Reported measurements

According to lab measurements, Rb2WCl6 (Fm-3m, Z = 4, 293 K, diffraction) has a unit cell volume of 987.2 Å³.
According to lab measurements, CH (P21/c, Z = 12, 296 K, diffraction) has a unit cell volume of 205.9 Å³.
According to lab measurements, H16PdC4N2Cl4O2 (P21/c, 58 atoms per cell, 173 K, diffraction) has a unit cell volume of 614 Å³.
According to lab measurements, SnP (hexagonal, P-3m1, 4 atoms per cell) has a unit cell volume of 100.9 Å³.
According to lab measurements, LaAs (NaCl structure, Fm-3m, Z = 4) has a unit cell volume of 232.7 Å³.
According to lab measurements, LiHoP4O12 (C2/c, 72 atoms per cell, 293 K, diffraction) has a unit cell volume of 886.5 Å³.
According to lab measurements, Ca3Sc2Ge3O12 (Ia-3d, Z = 8, diffraction) has a unit cell volume of 1959 Å³.
In the laboratory, Zn4B6SeO12 (I-43m, 46 atoms per cell, 40 K, diffraction) shows a unit cell volume of 453.1 Å³.
In the laboratory, SmGa2Pd2 (I4/mmm, Z = 2, 298 K, diffraction) shows a unit cell volume of 185.2 Å³.
In the laboratory, CaSeO4 (I41/a, 24 atoms per cell, single crystal, single-crystal X-ray diffraction) shows a unit cell volume of 298.3 Å³.
According to lab measurements, MnSnNi2 (Fm-3m, 16 atoms per cell, X-ray diffraction at room temperature) has a unit cell volume of 221 Å³.
In the laboratory, RbUCrO6 (P21/c, 36 atoms per cell, 293 K, diffraction) shows a unit cell volume of 577.4 Å³.
According to lab measurements, Cs4SiSe4 (P-43n, 72 atoms per cell, 293 K, diffraction) has a unit cell volume of 2831 Å³.
According to lab measurements, PbTiO3 (cubic perovskite, Pm-3m, Z = 1) has a unit cell volume of 62.15 Å³.
According to lab measurements, TiCrP (P-62m, 9 atoms per cell, diffraction) has a unit cell volume of 116.7 Å³.
According to lab measurements, Co2FeSi (L2_1 Heusler, Fm-3m, 16 atoms per cell, powder X-ray diffraction) has a unit cell volume of 179.4 Å³.
In the laboratory, AlCu2Mn (cF16, Fm-3m, 16 atoms per cell) shows a unit cell volume of 213.8 Å³.
According to lab measurements, NbMn2 (MgZn2 type (C14), P63/mmc, 12 atoms per cell) has a unit cell volume of 163.5 Å³.
According to lab measurements, VB2 (AlB2 type, P6/mmm, 3 atoms per cell) has a unit cell volume of 23.87 Å³.
According to lab measurements, Rb(UO2)(NO3)3 (R-3c, hexagonal axes, Z = 6) has a unit cell volume of 1432 Å³.
In the laboratory, Eu3Ga8 (Immm, 22 atoms per cell, diffraction) shows a unit cell volume of 498.5 Å³.
In the laboratory, PtO (P42/mmc, 4 atoms per cell, diffraction) shows a unit cell volume of 49.35 Å³.
According to lab measurements, C8H11Br3Ti (P-1, Z = 2, 150 K, diffraction) has a unit cell volume of 585.7 Å³.
In the laboratory, C8H6Br2CuN2 (C2/m, 76 atoms per cell, 138 K, diffraction) shows a unit cell volume of 896.8 Å³.
According to lab measurements, Ni2TiAl (Cu2MnAl type, Fm-3m, Z = 4) has a unit cell volume of 202.5 Å³.
According to lab measurements, Cs2KCuF6 (Fm-3m, 40 atoms per cell, diffraction) has a unit cell volume of 703.5 Å³.
In the laboratory, Ru (hcp, P63/mmc, 2 atoms per cell, 298 K) shows a unit cell volume of 27.02 Å³.
In the laboratory, Ho2AlSi2 (Immm, 10 atoms per cell, diffraction) shows a unit cell volume of 197.8 Å³.
According to lab measurements, SmMnSbO (P4/nmm, 8 atoms per cell, quoted from Nientiedt et al. 1997) has a unit cell volume of 161 Å³.
According to lab measurements, KNdP4O12 (P21, 36 atoms per cell, diffraction) has a unit cell volume of 493.8 Å³.
According to lab measurements, Rb2Hg2PdBr8 (C2/m, Z = 2, diffraction) has a unit cell volume of 812.2 Å³.
According to lab measurements, KYF4 (P32, Z = 18, 293 K, diffraction) has a unit cell volume of 1709 Å³.